First-principles data

Crystal & Symmetry & Functional & Result & experiment \\
\hline
zinc-blende aluminum nitride & - & GW (G0W0 from r2SCAN) & calculated least direct gap 6.30 eV; quasiparticle weight at valence top 0.80; quasiparticle weight at conduction bottom 0.84 & AlN (F-43m): smallest direct gap 5.93 eV (film, spectroscopic ellipsometry) \\
chromium(III) selenide (Cr2Se3) & R-3c & HSE & calculated least direct gap 0.73 eV & - \\
CuO6PoRa2 & I4/mmm & HSE & calculated least direct gap 0.87 eV; calculated band gap with spin-orbit coupling 0.88 eV & - \\
CePdBi & F-43m & HSE & calculated least direct gap 1.09 eV & - \\
KMn4O12P3 & Pnma & HSE & calculated least direct gap 4.57 eV & - \\
CuF8Mg2Na & Cmmm & r²SCAN & calculated least direct gap 1.72 eV & - \\
As3NaSn3 & Pmc21 & r2SCAN+rVV10 & calculated least direct gap 1.28 eV & - \\
HgPSbSr2 & Cmc21 & HSE & calculated least direct gap 0.51 eV; calculated band gap with spin-orbit coupling 0.46 eV; calculated least direct gap with spin-orbit coupling 0.46 eV & - \\
Na4P2Zn & R-3m & HSE & calculated least direct gap 1.76 eV & - \\
Hg2K2O6Te & C2/m & HSE & calculated least direct gap 1.98 eV; calculated band gap with spin-orbit coupling 1.95 eV; calculated least direct gap with spin-orbit coupling 1.95 eV & - \\
Ba3MgTa2O9 & P-3m1 & HSE06+D3 & calculated least direct gap 5.11 eV & - \\
C26H30O10 & P-1 & HSE & calculated least direct gap 3.18 eV; calculated band gap with spin-orbit coupling 3.17 eV & - \\